Simulation summary

Co4MnSe8 [F-43m] by DFT-r2SCAN => isochoric molar heat capacity at 50 K 78 J/(mol K), isochoric molar heat capacity at 100 K 192 J/(mol K), isochoric molar heat capacity at 200 K 280 J/(mol K), isochoric molar heat capacity at 298 K 303 J/(mol K), isochoric molar heat capacity at 600 K 318 J/(mol K), isochoric molar heat capacity at 1000 K 322 J/(mol K)
AlPSe4 [I222] by r²SCAN+rVV10 => isochoric molar heat capacity at 50 K 53.4 J/(mol K), isochoric molar heat capacity at 100 K 85.8 J/(mol K), isochoric molar heat capacity at 200 K 120.0 J/(mol K), isochoric molar heat capacity at 298 K 133.8 J/(mol K), isochoric molar heat capacity at 600 K 145.2 J/(mol K), isochoric molar heat capacity at 1000 K 148.2 J/(mol K)
ordered Cu3Ta0.5Nb0.5S4 [P-4m2] by DFT-r2SCAN => isochoric molar heat capacity at 50 K 50.4 J/(mol K), isochoric molar heat capacity at 100 K 108.0 J/(mol K), isochoric molar heat capacity at 200 K 161.6 J/(mol K), isochoric molar heat capacity at 298 K 180.0 J/(mol K), isochoric molar heat capacity at 600 K 194.4 J/(mol K), isochoric molar heat capacity at 1000 K 197.6 J/(mol K)
LuCu2O4 [I41/a] by DFT-r2SCAN => isochoric molar heat capacity at 50 K 18.9 J/(mol K), isochoric molar heat capacity at 100 K 53.9 J/(mol K), isochoric molar heat capacity at 200 K 106.4 J/(mol K), isochoric molar heat capacity at 298 K 135.1 J/(mol K), isochoric molar heat capacity at 600 K 162.4 J/(mol K), isochoric molar heat capacity at 1000 K 170.1 J/(mol K)
Sr3P2S8 [R-3c] by r²SCAN+rVV10 => isochoric molar heat capacity at 50 K 87 J/(mol K), isochoric molar heat capacity at 100 K 170 J/(mol K), isochoric molar heat capacity at 200 K 250 J/(mol K), isochoric molar heat capacity at 298 K 283 J/(mol K), isochoric molar heat capacity at 600 K 312 J/(mol K), isochoric molar heat capacity at 1000 K 320 J/(mol K)
AgGa5Se4S4 [P-42m] by DFT-r2SCAN => isochoric molar heat capacity at 50 K 104 J/(mol K), isochoric molar heat capacity at 100 K 203 J/(mol K), isochoric molar heat capacity at 200 K 294 J/(mol K), isochoric molar heat capacity at 298 K 322 J/(mol K), isochoric molar heat capacity at 600 K 342 J/(mol K), isochoric molar heat capacity at 1000 K 347 J/(mol K)
LiSmGe [P-62m] by DFT-r2SCAN => isochoric molar heat capacity at 50 K 21.9 J/(mol K), isochoric molar heat capacity at 100 K 43.8 J/(mol K), isochoric molar heat capacity at 200 K 62.4 J/(mol K), isochoric molar heat capacity at 298 K 68.4 J/(mol K), isochoric molar heat capacity at 600 K 73.2 J/(mol K), isochoric molar heat capacity at 1000 K 74.1 J/(mol K)
wurtzite AlAs [P63mc] by DFT-r2SCAN => isochoric molar heat capacity at 50 K 9.8 J/(mol K), isochoric molar heat capacity at 100 K 22.8 J/(mol K), isochoric molar heat capacity at 200 K 38.2 J/(mol K), isochoric molar heat capacity at 298 K 43.8 J/(mol K), isochoric molar heat capacity at 600 K 48.2 J/(mol K), isochoric molar heat capacity at 1000 K 49.2 J/(mol K); vs experiment: AlAs (F-43m): heat capacity = 46 J/(mol K) (single crystal)
YSi2 [C2/m] by DFT-r2SCAN => isochoric molar heat capacity at 50 K 11.7 J/(mol K), isochoric molar heat capacity at 100 K 34.5 J/(mol K), isochoric molar heat capacity at 200 K 57.9 J/(mol K), isochoric molar heat capacity at 298 K 66.0 J/(mol K), isochoric molar heat capacity at 600 K 72.3 J/(mol K), isochoric molar heat capacity at 1000 K 73.8 J/(mol K)
Sr2TeF2 [I4/mmm] by DFT-r2SCAN => isochoric molar heat capacity at 50 K 40.5 J/(mol K), isochoric molar heat capacity at 100 K 79.0 J/(mol K), isochoric molar heat capacity at 200 K 108.5 J/(mol K), isochoric molar heat capacity at 298 K 117.0 J/(mol K), isochoric molar heat capacity at 600 K 122.5 J/(mol K), isochoric molar heat capacity at 1000 K 124.0 J/(mol K)
MgTaN2 [I41/amd] by DFT-r2SCAN => isochoric molar heat capacity at 50 K 10.4 J/(mol K), isochoric molar heat capacity at 100 K 25.6 J/(mol K), isochoric molar heat capacity at 200 K 54.8 J/(mol K), isochoric molar heat capacity at 298 K 73.2 J/(mol K), isochoric molar heat capacity at 600 K 91.6 J/(mol K), isochoric molar heat capacity at 1000 K 96.8 J/(mol K)
Sc4Ru7Ge6 [Im-3m] by DFT-r2SCAN => isochoric molar heat capacity at 50 K 99 J/(mol K), isochoric molar heat capacity at 100 K 258 J/(mol K), isochoric molar heat capacity at 200 K 369 J/(mol K), isochoric molar heat capacity at 298 K 398 J/(mol K), isochoric molar heat capacity at 600 K 416 J/(mol K), isochoric molar heat capacity at 1000 K 422 J/(mol K)
CoAsS [P213] by DFT-r2SCAN => isochoric molar heat capacity at 50 K 6.0 J/(mol K), isochoric molar heat capacity at 100 K 27.3 J/(mol K), isochoric molar heat capacity at 200 K 54.9 J/(mol K), isochoric molar heat capacity at 298 K 64.5 J/(mol K), isochoric molar heat capacity at 600 K 72.0 J/(mol K), isochoric molar heat capacity at 1000 K 73.8 J/(mol K); vs experiment: CoAsS (cobaltite, Pca21): heat capacity = 67.2 J/(mol K) (288 to 372 K)
SrCoO3 [Pna21] by r²SCAN+U => isochoric molar heat capacity at 50 K 17.0 J/(mol K), isochoric molar heat capacity at 100 K 40.0 J/(mol K), isochoric molar heat capacity at 200 K 75.5 J/(mol K), isochoric molar heat capacity at 298 K 95.5 J/(mol K), isochoric molar heat capacity at 600 K 116.0 J/(mol K), isochoric molar heat capacity at 1000 K 121.5 J/(mol K)
BaVN2 [Cmce] by DFT-r2SCAN => isochoric molar heat capacity at 50 K 19.6 J/(mol K), isochoric molar heat capacity at 100 K 39.6 J/(mol K), isochoric molar heat capacity at 200 K 64.0 J/(mol K), isochoric molar heat capacity at 298 K 77.6 J/(mol K), isochoric molar heat capacity at 600 K 92.4 J/(mol K), isochoric molar heat capacity at 1000 K 96.8 J/(mol K)
BaAg2SnTeS3 [P1] by r²SCAN+rVV10 => isochoric molar heat capacity at 50 K 93.6 J/(mol K), isochoric molar heat capacity at 100 K 143.2 J/(mol K), isochoric molar heat capacity at 200 K 178.4 J/(mol K), isochoric molar heat capacity at 298 K 189.6 J/(mol K), isochoric molar heat capacity at 600 K 196.8 J/(mol K), isochoric molar heat capacity at 1000 K 198.4 J/(mol K)
LiAsO3 [C2/c] by DFT-r2SCAN => isochoric molar heat capacity at 50 K 13.0 J/(mol K), isochoric molar heat capacity at 100 K 36.5 J/(mol K), isochoric molar heat capacity at 200 K 70.0 J/(mol K), isochoric molar heat capacity at 298 K 89.0 J/(mol K), isochoric molar heat capacity at 600 K 112.0 J/(mol K), isochoric molar heat capacity at 1000 K 119.5 J/(mol K)
BaSi2P2 [P42mc] by DFT-r2SCAN => isochoric molar heat capacity at 50 K 27.0 J/(mol K), isochoric molar heat capacity at 100 K 57.5 J/(mol K), isochoric molar heat capacity at 200 K 93.0 J/(mol K), isochoric molar heat capacity at 298 K 107.5 J/(mol K), isochoric molar heat capacity at 600 K 120.0 J/(mol K), isochoric molar heat capacity at 1000 K 123.0 J/(mol K)
EuMg2Sb2 [P-3m1] by r²SCAN+rVV10 => isochoric molar heat capacity at 50 K 48.5 J/(mol K), isochoric molar heat capacity at 100 K 86.5 J/(mol K), isochoric molar heat capacity at 200 K 112.0 J/(mol K), isochoric molar heat capacity at 298 K 118.5 J/(mol K), isochoric molar heat capacity at 600 K 123.0 J/(mol K), isochoric molar heat capacity at 1000 K 124.0 J/(mol K); vs experiment: heat capacity = 118 J/(mol K) (trigonal CaAl2Si2-type, single crystal, 300 K, heat capacity)
Ba3TiNb2O9 [P-3m1] by r²SCAN+U => isochoric molar heat capacity at 50 K 50 J/(mol K), isochoric molar heat capacity at 100 K 134 J/(mol K), isochoric molar heat capacity at 200 K 253 J/(mol K), isochoric molar heat capacity at 298 K 308 J/(mol K), isochoric molar heat capacity at 600 K 356 J/(mol K), isochoric molar heat capacity at 1000 K 368 J/(mol K)
Ba3Se2S [Immm] by r²SCAN+rVV10 => isochoric molar heat capacity at 50 K 73.8 J/(mol K), isochoric molar heat capacity at 100 K 120.6 J/(mol K), isochoric molar heat capacity at 200 K 141.6 J/(mol K), isochoric molar heat capacity at 298 K 145.8 J/(mol K), isochoric molar heat capacity at 600 K 148.8 J/(mol K), isochoric molar heat capacity at 1000 K 149.4 J/(mol K)
CaMn3O(PO4)3 [P21/m] by r²SCAN+U => isochoric molar heat capacity at 50 K 46 J/(mol K), isochoric molar heat capacity at 100 K 132 J/(mol K), isochoric molar heat capacity at 200 K 258 J/(mol K), isochoric molar heat capacity at 298 K 332 J/(mol K), isochoric molar heat capacity at 600 K 436 J/(mol K), isochoric molar heat capacity at 1000 K 472 J/(mol K)
CaRhIn [Pnma] by DFT-r2SCAN => isochoric molar heat capacity at 50 K 29.4 J/(mol K), isochoric molar heat capacity at 100 K 55.8 J/(mol K), isochoric molar heat capacity at 200 K 69.3 J/(mol K), isochoric molar heat capacity at 298 K 72.3 J/(mol K), isochoric molar heat capacity at 600 K 74.1 J/(mol K), isochoric molar heat capacity at 1000 K 74.7 J/(mol K)
Cs4CdSb2Cl12 [R-3m] by r²SCAN+rVV10 => isochoric molar heat capacity at 50 K 260 J/(mol K), isochoric molar heat capacity at 100 K 374 J/(mol K), isochoric molar heat capacity at 200 K 441 J/(mol K), isochoric molar heat capacity at 298 K 458 J/(mol K), isochoric molar heat capacity at 600 K 469 J/(mol K), isochoric molar heat capacity at 1000 K 473 J/(mol K)
La2NiTiO6 [P21/c] by r²SCAN+U => isochoric molar heat capacity at 50 K 33 J/(mol K), isochoric molar heat capacity at 100 K 87 J/(mol K), isochoric molar heat capacity at 200 K 164 J/(mol K), isochoric molar heat capacity at 298 K 201 J/(mol K), isochoric molar heat capacity at 600 K 235 J/(mol K), isochoric molar heat capacity at 1000 K 244 J/(mol K)
MgCrVS4 [Imma] by DFT-r2SCAN => isochoric molar heat capacity at 50 K 23.8 J/(mol K), isochoric molar heat capacity at 100 K 74.9 J/(mol K), isochoric molar heat capacity at 200 K 133.7 J/(mol K), isochoric molar heat capacity at 298 K 154.0 J/(mol K), isochoric molar heat capacity at 600 K 169.4 J/(mol K), isochoric molar heat capacity at 1000 K 172.9 J/(mol K)
MgMn(SeO4)2 [I-4m2] by r²SCAN+U => isochoric molar heat capacity at 50 K 41 J/(mol K), isochoric molar heat capacity at 100 K 107 J/(mol K), isochoric molar heat capacity at 200 K 182 J/(mol K), isochoric molar heat capacity at 298 K 222 J/(mol K), isochoric molar heat capacity at 600 K 271 J/(mol K), isochoric molar heat capacity at 1000 K 288 J/(mol K)
Mg2(SO3)(SO4) [P-1] by DFT-r2SCAN => isochoric molar heat capacity at 50 K 30 J/(mol K), isochoric molar heat capacity at 100 K 75 J/(mol K), isochoric molar heat capacity at 200 K 141 J/(mol K), isochoric molar heat capacity at 298 K 182 J/(mol K), isochoric molar heat capacity at 600 K 238 J/(mol K), isochoric molar heat capacity at 1000 K 260 J/(mol K)
PbBrCl [Pnma] by r²SCAN+rVV10 => isochoric molar heat capacity at 50 K 41.4 J/(mol K), isochoric molar heat capacity at 100 K 61.5 J/(mol K), isochoric molar heat capacity at 200 K 70.8 J/(mol K), isochoric molar heat capacity at 298 K 72.9 J/(mol K), isochoric molar heat capacity at 600 K 74.4 J/(mol K), isochoric molar heat capacity at 1000 K 74.7 J/(mol K)
Ca3RhO6 [R-3] by DFT-r2SCAN => isochoric molar heat capacity at 50 K 22 J/(mol K), isochoric molar heat capacity at 100 K 75 J/(mol K), isochoric molar heat capacity at 200 K 158 J/(mol K), isochoric molar heat capacity at 298 K 198 J/(mol K), isochoric molar heat capacity at 600 K 234 J/(mol K), isochoric molar heat capacity at 1000 K 244 J/(mol K)
Sr6Al7O16 [I-43d] by DFT-r2SCAN => isochoric molar heat capacity at 50 K 84 J/(mol K), isochoric molar heat capacity at 100 K 226 J/(mol K), isochoric molar heat capacity at 200 K 426 J/(mol K), isochoric molar heat capacity at 298 K 534 J/(mol K), isochoric molar heat capacity at 600 K 658 J/(mol K), isochoric molar heat capacity at 1000 K 699 J/(mol K)
Ca2Pt3O8 [C2/m] by DFT-r2SCAN => isochoric molar heat capacity at 50 K 34 J/(mol K), isochoric molar heat capacity at 100 K 92 J/(mol K), isochoric molar heat capacity at 200 K 186 J/(mol K), isochoric molar heat capacity at 298 K 242 J/(mol K), isochoric molar heat capacity at 600 K 299 J/(mol K), isochoric molar heat capacity at 1000 K 315 J/(mol K)